DFT results

Formula & Symmetry & System & Method & Computed band gap [eV] & expt. \\
\hline
Ba3GaAs3 & Pnma & - & hybrid DFT (HSE06) & 0.86 & - \\
VC10N2H8F3 & I222 & - & hybrid DFT (HSE06) & 2.82 & - \\
K2Li2UTe4 & C2/m & - & hybrid DFT (HSE06) & 1.90 & - \\
Ca2TiO4 & P21/c & - & DFT (r2SCAN) & 4.75 & - \\
PdTaO3(BO3) & P-3 & - & DFT (r2SCAN) & 2.06 & - \\
NiAs-type BeSe & - & - & hybrid DFT (HSE06) & 1.10 & BeSe (F-43m): band gap 4.0 eV \\
GaIn4AsSb4 & R3m & +0.5% [0001] uniaxial strain & OFR2 & 0.00 & - \\
Ba2SrC4N2 & P21/c & - & hybrid DFT (HSE06) & 2.98 & - \\
C2N4O4S3 & C2/c & at 3 GPa & DSH & 3.49 & - \\
Zr2WTi2C5 & R-3m & external pressure of 16 GPa & DFT (r2SCAN) & 0.00 & - \\
Hf4Zr6Rh9AuSn2Bi8 & P-4 & - & hybrid DFT (HSE06) & 1.21 & - \\
InGaN2 & I-42d & - & GW (G0W0 from r2SCAN) & 1.49 & In0.5Ga0.5N (alloy, wurtzite, P63mc): band gap 1.75 eV (film, 295 K, optical absorption) \\
Ba3SSe2 & P-3m1 & - & hybrid DFT (HSE06) & 2.87 & - \\
Ba25TiF54 & P1 & - & hybrid DFT (HSE06) & 5.60 & - \\
TeSe & I4/m & - & hybrid DFT (HSE06) & 0.00 & Se0.5Te0.5 (alloy, P3121): optical gap 0.75 eV (approximate, nominal composition, optical absorption) \\
MgPt3O6 & Cmmm & - & hybrid DFT (HSE06) & 1.33 & - \\